potarite (PdHg) [P4/mmm] was studied in AM05, where its cell volume per atom equals 16.8 Å3/atom. When PdHg (P4/mmm) is measured, the volume is 16.95 Å³/atom (diffraction).

LiCaVO₄ [Cmcm] was studied in r²SCAN+U, where its net magnetic moment μ equals 0.00 Bohr magnetons per atom.

body-centered cubic sodium was studied in GGA-PBE, where its cell volume per atom equals 37.0 Å3/atom. Experiment gives Na (Im-3m) a volume of 37.98 Å³/atom (78 K, diffraction).

LiCrVF₆ [P4₂nm] was studied in r²SCAN+U, where its ΔE_f equals -3.09 eV atom⁻¹.